Computed values

Mg4Pd3Au (R-3m)
functional: HSE06
cell volume per atom: 16.3 Å^3/atom

Ga<sub>2</sub>Mg<sub>4</sub>La (Cmmm)
functional: r2SCAN
cell volume per atom: 22.9 Å^3/atom

La<sub>2</sub>Ba<sub>2</sub>AsP (Imma)
functional: r2SCAN
cell volume per atom: 32.7 Å^3/atom

CdTe<sub>1−x</sub>S<sub>x</sub> (x = 0.257) (F-43m), statistically disordered mixed crystal
functional: r²SCAN+rVV10
cell volume per atom: 31.8 Å^3/atom

RuNi<sub>5</sub>Sc<sub>6</sub> (Cmmm)
functional: r2SCAN
cell volume per atom: 15.7 Å^3/atom

HgNa<sub>2</sub>Te<sub>2</sub> (I4/mmm)
functional: PBEsol
cell volume per atom: 35.9 Å^3/atom

Tb4Se5 (I4/m)
functional: r2SCAN
cell volume per atom: 26.3 Å^3/atom

SiSn (P-3m1), -1% uniaxial strain along [11-20]
functional: GFN1-xTB (tight binding)
cell volume per atom: 27.4 Å^3/atom

Ag<sub>5</sub>Pt (P-62m)
functional: r2SCAN
cell volume per atom: 16.9 Å^3/atom

NH4Zn(HPO4)(H2PO4) (P21/c)
functional: r²SCAN+rVV10
cell volume per atom: 9.6 Å^3/atom
observed: volume = 10.29 Å³/atom (298 K, diffraction)

Pu<sub>3</sub>UY<sub>2</sub>N<sub>6</sub> (C2/m)
functional: r2SCAN
cell volume per atom: 15.0 Å^3/atom

In<sub>2</sub>ScLaO<sub>6</sub> (R-3)
functional: PBEsol
cell volume per atom: 14.9 Å^3/atom

FeLiNaCl<sub>5</sub> (C2/c)
functional: r²SCAN+U+rVV10
cell volume per atom: 23.9 Å^3/atom

SrYbCd2Bi4 (I4mm)
functional: r²SCAN+rVV10
cell volume per atom: 29.3 Å^3/atom

Cr<sub>3</sub>AlZn<sub>2</sub>S<sub>8</sub> (R-3m)
functional: r2SCAN
cell volume per atom: 17.9 Å^3/atom

Li2MgAl (F-43m)
functional: r2SCAN
cell volume per atom: 18.2 Å^3/atom

IrCs<sub>2</sub>F<sub>6</sub> (P-3m1)
functional: r2SCAN
cell volume per atom: 18.7 Å^3/atom
observed: volume = 18.78 Å³/atom (296 K, diffraction)

Zr<sub>2</sub>RaF<sub>10</sub> (C2/c)
functional: r2SCAN
cell volume per atom: 15.8 Å^3/atom

Au<sub>2</sub>LiNaF<sub>8</sub> (C2/m)
functional: r2SCAN
cell volume per atom: 14.1 Å^3/atom

Zr<sub>5</sub>Te<sub>4</sub> (I4/m)
functional: r²SCAN+rVV10
cell volume per atom: 25.1 Å^3/atom
observed: volume = 24.74 Å³/atom (293 K, diffraction)

Al<sub>2</sub>GaZnCd (I4mm)
functional: PBEsol+D3
cell volume per atom: 17.9 Å^3/atom

CaAg2Ga4 (I4/mmm)
functional: PET-MAD-S 1.6 (machine-learned potential)
cell volume per atom: 19.0 Å^3/atom

VMg<sub>2</sub>CaO<sub>4</sub> (Cmmm)
functional: HSE06
remark: not the ground state
cell volume per atom: 10.7 Å^3/atom

Cu<sub>5</sub>LiCs<sub>2</sub>Se<sub>6</sub> (P-4m2)
functional: r2SCAN
cell volume per atom: 23.1 Å^3/atom